Computed values

## Lu2ScBi3 (No. 193)
DFT (r2SCAN) results
cell volume per atom: 29.5 Å^3/atom

## Hf3ZrN4 (No. 221), keeping the Hf3TiN4 lattice
DFT (PBEsol) results
D(E) averaged from about 0.2 eV below to about 0.2 eV above E_F: 0.294 states/eV per atom

## NaSnF (No. 123)
r²SCAN+rVV10 results
solar-weighted absorptance of a planar surface: 34 %
−Re(ε)/Im(ε) at a wavelength of 633 nm: 3.65
optical reflectivity at a wavelength of 633 nm: 63 %
visible light transmittance of a film 10 nm thick: 57 %
reflectivity difference ΔR between polarisations at λ = 633 nm: 84 points

## B2 HfRu
LAK results
bulk elastic modulus: 193 GPa

## NaMgCoH6 (F-43m)
DFT (r2SCAN) results
calculated bandgap: 2.73 eV

## rhombohedral perovskite BiAlO3
r²SCANh results
calculated smallest direct gap: 4.20 eV
D_calc: 8.53 g/cm^3
signed distance to the hull of all other phases (positive above): 57 meV per atom
lab value: density = 8.201 g/cm³ (perovskite, from unit-cell volume)

## HfZrCO (No. 123)
SevenNet-0 (machine-learned potential) results
bulk elastic modulus: 268 GPa

## K2PtO (No. 123)
PET-MAD, harmonic (on a structure that the potential relaxed and DFT didn't) results
MLIP-predicted lowest ω_opt(Γ) (< 0 if imaginary): 72 1/cm
ω_max(Γ) (MLIP, no LO-TO splitting): 616 1/cm
lowest phonon frequency at cell-doubling wavevectors from a machine-learning potential (negative if imaginary): -25 1/cm
most negative phonon frequency (MLIP, 0 if no imaginary modes): -25 1/cm
maximum phonon frequency (machine-learning potential): 728 1/cm

## Heusler MgPd2In
DFT (r2SCAN) results
D_calc: 8.81 g/cm^3
cohesion energy: 3.78 eV atom⁻¹
DOS(E_F): 0.35 per eV per atom

## GaAlSb2 (No. 166)
PBE+D3(BJ) results
cell volume per atom: 23.5 Å^3/atom

## Rb2MnO4 (No. 12)
r²SCAN+U results
D_calc: 3.69 g/cm^3

## B3N2P (No. 8), uniaxial strain ∥ [010]: -2.4%
GFN1-xTB (tight binding) results
remark: doubtful
orientationally averaged effective hole mass (harmonic average): 0.653 m_e

## ZnSnN2 (No. 26)
r²SCAN+rVV10 results
total magnetic moment per atom: 0.00 μ_B/atom

## GaBP2 (P3m1)
DFT (PBE) results
remark: without LO-TO splitting
highest phonon wavenumber at q = 0 (without LO–TO splitting): 703 1/cm

## GaInN2 (No. 156)
PET-OMAD-S (machine-learned potential) results
cell volume per atom: 13.4 Å^3/atom

## rutile GeO2, at a pressure of 1.5 GPa
DFT (PBEsol) results
cell volume per atom: 9.4 Å^3/atom
lab value: GeO2 (P42/mnm) at ambient pressure: volume = 9.26 Å³/atom (diffraction)

## InP
DFT (PBE) results
cell volume per atom: 26.4 Å^3/atom
lab value: volume = 25.41 Å³/atom (diffraction)

## NaCl-type SrS, uniaxial strain ∥ [111]: +2.4%
B3LYP results
calculated min. direct gap: 4.746 eV
lab value: unstrained SrS (NaCl structure, Fm-3m): smallest direct gap = 4.83 eV (2 K, at X)

## Al3PAs2 (P3m1), on the lattice of Ga3PAs2
B3LYP results
calculated bandgap: 2.77 eV

## Pr3Ga5O12 garnet
DFT (PBEsol) results
f → unoccupied band transition energy within Hubbard-I: 4.7 eV

## BN (No. 42), atomically thin sheet, number of layers: 2
rev-vdW-DF2 results
energy of cleavage: 0.37 J m⁻²

## B2 TiRu (No. 221), +1% equibiaxial strain in (110)
PET-OMat-S (machine-learned potential) results
wavenumber of the lowest-lying optical phonon at the Brillouin zone centre (negative if imaginary): 202.3 1/cm

## InB2N3 (No. 156)
DFT-LDA results
wavenumber of the lowest-lying optical phonon at the Brillouin zone centre (negative if imaginary): 146.3 1/cm

## Ca2TiSiO6 (No. 123)
DFT (PBEsol) results
remark: doubtful
electron band mass: 0.53 m_e